{"formula": "lithium tetrafluoroaurate", "sg": "I4/mcm", "xc": "GGA-PBEsol", "V/N [Å³ per atom]": 12, "observed": "LiAuF4 (C2/c): volume = 12.22 Å³/atom (diffraction)"}
{"formula": "BiSb3S3Te3", "sg": "Pm", "xc": "HSE06+D3", "V/N [Å³ per atom]": 30}
{"formula": "As", "sg": "P-3m1", "xc": "rVV10", "V/N [Å³ per atom]": 26, "observed": "As (R-3m): volume = 21.33 Å³/atom (78 K, diffraction)"}
{"formula": "Li12Ag36Po5Te2", "sg": "P-3", "xc": "r²SCAN", "V/N [Å³ per atom]": 21}
{"formula": "MnF2·2H2O", "sg": "C2/m", "xc": "r2SCAN+U+rVV10", "V/N [Å³ per atom]": 9}
{"formula": "delafossite silver aluminum oxide", "sg": "R-3m", "xc": "HSE06", "V/N [Å³ per atom]": 11, "observed": "AgAlO2 (P63/mmc): volume = 11.09 Å³/atom (diffraction)"}
{"formula": "LaAt3", "sg": "Cmcm", "xc": "r2SCAN+rVV10", "V/N [Å³ per atom]": 42}
{"formula": "SrIn2P2", "sg": "R-3m", "xc": "GGA-PBEsol", "V/N [Å³ per atom]": 26, "observed": "SrIn2P2 (P63/mmc): volume = 25.86 Å³/atom (90 K, diffraction)"}
{"formula": "Zr2Pt2AlBi", "sg": "I-42d", "xc": "GGA-PBEsol", "V/N [Å³ per atom]": 21}
{"formula": "LuHCl", "sg": "R-3m", "xc": "r2SCAN+rVV10", "V/N [Å³ per atom]": 17}
{"formula": "Hf3Al2B4", "sg": "R32", "xc": "PET-OMat-S (machine-learned potential)", "V/N [Å³ per atom]": 13}
{"formula": "CaPt2AuB", "sg": "I4mm", "xc": "r²SCAN", "V/N [Å³ per atom]": 16}